formula; symmetry; case; method; result; measured
Al3PAsSb; C222; -; r²SCAN; "lattice parameter a 5.774 Å; b lattice parameter 17.32 Å; c-axis lattice parameter 5.775 Å; mass per unit volume 3.550 g/cm³; average distance from each atom to its closest neighbor 2.458 Å; shortest bond length from Sb to its first coordination sphere 2.611 Å"; -
chalcopyrite AgAlSe2; I-42d; P substituting for Al, 1 in 8; r²SCAN; "lattice parameter a 6.010 Å; c-axis lattice parameter 10.99 Å; doped-site bond distance d_avg, averaged over the 4 nearest neighbours 2.512 Å; relative change in mean atomic volume 0.995 %"; -
MgCdHg3S5; R3m; -; r²SCAN; "lattice parameter a 4.153 Å; c-axis lattice parameter 50.63 Å"; -
Hf2V3Fe; R-3m; -; r²SCAN; "lattice parameter a 5.163 Å; c-axis lattice parameter 12.00 Å"; -
Y3Cu; P4/mmm; -; r²SCAN; "lattice parameter a 3.488 Å; c-axis lattice parameter 8.952 Å"; -
ordered Sc0.5In0.5N; P-4m2; C replacing N, 1 of 16 replaced; r²SCAN; "lattice parameter a 3.512 Å; c-axis lattice parameter 4.901 Å; doped-site bond distance d_avg, averaged over the 4 nearest neighbours 2.203 Å; relative change in mean atomic volume 0.799 %"; -
praseodymium aluminate (PrAlO3); R-3c; -; r²SCAN; "lattice parameter a 5.348 Å; c-axis lattice parameter 12.984 Å"; a = 5.334, c = 12.984 Å (neutron powder diffraction)
hcp Cd; P63/mmc; -; GGA-PBE; "lattice parameter a 3.032 Å; c-axis lattice parameter 5.731 Å"; a = 2.97 Å (hcp)
TaW4Mo; P-3m1; -; r²SCAN; "lattice parameter a 4.508 Å; c-axis lattice parameter 5.494 Å; mass per unit volume 17.38 g/cm³; average distance from each atom to its closest neighbor 2.741 Å; separation of the closest pair of atoms 2.738 Å"; -
tungstic oxide (WO3); Pbcm; uniaxial strain ∥ [100]: -1.5%; HSE; "lattice parameter a 3.843 Å; b lattice parameter 7.731 Å; c-axis lattice parameter 7.432 Å; mass per unit volume 6.975 g/cm³; average distance from each atom to its closest neighbor 1.788 Å; shortest bond length from O to its first coordination sphere 1.754 Å"; unstrained WO3 (P21/c): density = 7.16 g/cm³ (crystalline, approximate)